Computed values

pyrite-type SnO2 (Pa-3), interstitial O / r2SCAN with HSE06 band edges / zero-phonon line for hole capture in charge state 0: 1.32 eV
As2Se3 (Pnma, no. 62), v_Se, 4c site (0.21, 0.25, 0.31), most favorable growth conditions for this defect / r2SCAN+rVV10 with HSE06 band edges (remark: further charges may be stable; The perfect crystal gains by a distortion that a defect or a carrier set off in another calculation, so it is probably unstable at 0 K, and these numbers are for the undistorted form; From another starting structure this defect rearranged the whole cell, so a lower form exists, its energies are upper limits, and its levels may be wrong) / defect formation energy at the valence band maximum (q = +2): -0.58 eV / defect formation energy at the valence band maximum (q = 0): 1.08 eV
LaCrS3 (Pnma), (101) surface, ending in S over La / r²SCAN / mean in-plane tensile surface stress: 1.0 N/m
Ca2Si5N8 (Cc, no. 9) / Boltzmann equation in r2SCAN / off-diagonal fraction κOD/κL at 300 K (BTE, r2SCAN): 11.07 % / max/min LTC anisotropy at 300 K (DFT-r2SCAN + BTE): 1.69 / 300 K lattice thermal conductivity (LTC) in the lowest-κ direction from r2SCAN Boltzmann transport calculations: 4.45 W m-1 K-1 / average relative linewidth ⟨Γ/ω⟩ at 300 K from the r2SCAN phonon Boltzmann equation: 1.28 % / isotropic average of the lattice thermal conductivity at 300 K at the r2SCAN level: 6.25 W m-1 K-1
RaCr5Se8 (C2/m) / HSE06 / calculated energy band gap: 0.00 eV
Sm3IrO7 (Pm, no. 6) / r²SCAN / volume per atom: 13.6 Å³ per atom
ScMn6GaSn5 (P-6m2, no. 187) / r²SCAN / Vzz at the Sc nucleus: -0.88 ×10²¹ V/m² / EFG asymmetry parameter η at the Sc site: 0.43 / Sc quadrupolar coupling magnitude: 4.66 MHz / maximum scandium nuclear quadrupole resonance (NQR) frequency: 0.980 MHz / Vzz at the Mn nucleus: -4.74 ×10²¹ V/m² / EFG asymmetry parameter η at the Mn site: 0.61
Ni2In3/ZnO(0001) interface / r2SCAN with HSE06 band edges (remark: this method failed its lab check) / n-type Schottky barrier height: -0.19 eV / p-type Schottky barrier height: 2.69 eV
RbAuO2 (Cmcm, no. 63), T/K = 300 / r²SCAN / median velocity of phonons carrying heat along the best-conducting direction: 3.7 km s⁻¹ / median heat-carrier lifetime in the most thermally conductive direction: 2.4 ps
BaMoO4 (P21/m) / r²SCAN / K0: 36 GPa; vs measured: BaMoO4 (scheelite, I41/a): bulk modulus 56 GPa (high-pressure synchrotron powder X-ray diffraction)
RbInAs2O7 (P-1, no. 2) / r2SCAN + spin-orbit coupling / VB spin splitting: 0.00 meV / valence-band spin-splitting constant: 0.00 eV Å / conduction-band spin splitting Δc: 0.00 meV / conduction-band spin-splitting coefficient α: 0.00 eV Å
BaRhCu2 (R3m, no. 160) / r²SCAN / plasma energy: 4.33 eV / Fermi-surface rms average of vF: 5.97 ×10⁵ m/s / λ × ρ0: 15.9 ×10⁻¹⁶ Ω m² / ħω_p,min: 2.33 eV / Drude plasma energy (maximum over directions): 5.05 eV / best-axis ρλ: 11.6 ×10⁻¹⁶ Ω m²
amorphous Si95Al5 oxynitride with 44% N / r2SCAN+rVV10 (remark: a learned potential made the glass) / cv (harmonic, 500 K): 0.965 J/(g K) / cv (harmonic, 600 K): 1.03 J/(g K)
Ag2CuCoO4 (P2/m) / r2SCAN+U / site magnetic moment (max.): 0.96 μB / μ0M: 0.00 T / ferromagnetic stabilization energy relative to the lowest competing magnetic order: -39 meV per magnetic atom
Zr13Rh2 (P-1) / r²SCAN / plasma energy: 2.31 eV / Fermi-surface rms average of vF: 2.04 ×10⁵ m/s / λ × ρ0: 20.2 ×10⁻¹⁶ Ω m² / ħω_p,min: 2.10 eV / Drude plasma energy (maximum over directions): 2.59 eV / best-axis ρλ: 16.3 ×10⁻¹⁶ Ω m²
La2YPt2 (P4/mbm, no. 127) / r²SCAN / L* value: 75 / color coordinate a*: 7 / b*: 6 / C*: 9
K6SrBr8 (Fm-3m, no. 225) / r2SCAN+rVV10 / occupation n_3p per K atom: 6.0 / VBM-referenced center of mass of the occupied K 3p partial DOS: -11.40 eV / occupation n_4p per Br atom: 5.8 / VBM-referenced center of mass of the occupied Br 4p partial DOS: -0.53 eV
LaCe3Pm2N6 (C2/m, no. 12) / HSE06 (remark: 4f levels left out) / calculated energy band gap: 0.00 eV
Sc2MgPd4Al (R-3m, no. 166) / r²SCAN / enthalpy of formation: -0.90 eV/atom
Mn3Fe3Te2O16 (P1, no. 1) / r2SCAN+U shifted to the HSE06 gap / refractive index in the long-wavelength limit: 2.20 / ε∞: 4.85 / RI at 589 nm: 2.33 / birefringence in the long-wavelength limit: 0.124 / Δn(589 nm): 0.170 / energy at which direct absorption first reaches 1 per micrometre: 2.55 eV
Sr4SbBr5 (C2/m), neutral Br vacancy (site 3 of 3), 30-atom cell / PBEsol / total magnetization of the cell: 1 μB / largest local magnetic moment (spin contribution): 0.057 μB
Ba4Cu3TiO9 (Pm-3n, no. 223) / r²SCAN / electron effective mass: 1.10 m_e
ZnBr2 (I4_1/acd, no. 142), Li_i, growth conditions giving the lowest defect formation energy / r2SCAN+rVV10 with HSE06 band edges (remark: further charges may be stable) / defect formation energy at the valence band maximum (q = +1): -2.16 eV
La5AgS8 (I-4) / r2SCAN + spin-orbit coupling / ratio of a-axis electrical conductivity to relaxation time at 900 K without doping: 9.5e-05 ×10¹⁸ per Ω m s / undoped electrical conductivity over relaxation time along the c axis at 900 K: 2.3e-05 ×10¹⁸ per Ω m s
LiOsF6 (P312, no. 149) / GAM / K0: 28 GPa
Ba3SrZn2W2O12 (R3m) / r²SCAN / root-mean-square displacement of Ba along one axis at 298 K: 0.077 Å / root-mean-square displacement of Sr along one axis at 298 K: 0.110 Å / root-mean-square displacement of Zn along one axis at 298 K: 0.078 Å / root-mean-square displacement of W along one axis at 298 K: 0.058 Å / root-mean-square displacement of O along one axis at 298 K: 0.096 Å
BiAlO3 (Pmc2_1, no. 26), T/K = 300 / r²SCAN / κph ∥ a: 6.4 W m-1 K-1 / phonon thermal conductivity along b: 3.7 W m-1 K-1 / κL,c: 3.1 W m-1 K-1
Bi2PaMoO8 (Cmmm, no. 65) / r²SCAN / NN Mo–O separation: 1.83 Å / NN Pa–O separation: 2.17 Å / NN Bi–O separation: 2.24 Å
LiTl2CmCl6 (P-1, no. 2) / r2SCAN+rVV10 / occupation n_3p per Cl atom: 5.5 / VBM-referenced center of mass of the occupied Cl 3p partial DOS: -1.59 eV
SrTi3(BO3)4 (C2, no. 5) / r2SCAN+U / hole effective mass at 14° from the normal to the ab plane: 14 m_e
Al0.4375In0.5625As/In0.1875Ga0.8125As0.625Sb0.375 heterostructure (substrate: InP(001)) / HSE06 + spin-orbit coupling / CBM of In0.1875Ga0.8125As0.625Sb0.375 relative to Al0.4375In0.5625As: -0.141 eV / VBM of Al0.4375In0.5625As relative to In0.1875Ga0.8125As0.625Sb0.375: -0.600 eV / calculated band gap of Al0.4375In0.5625As: 1.293 eV / calculated band gap of In0.1875Ga0.8125As0.625Sb0.375: 0.552 eV
BaAl3Ge (I4mm, no. 107) / r²SCAN / Ge quadrupolar coupling magnitude: 8.91 MHz / maximum germanium nuclear quadrupole resonance (NQR) frequency: 1.49 MHz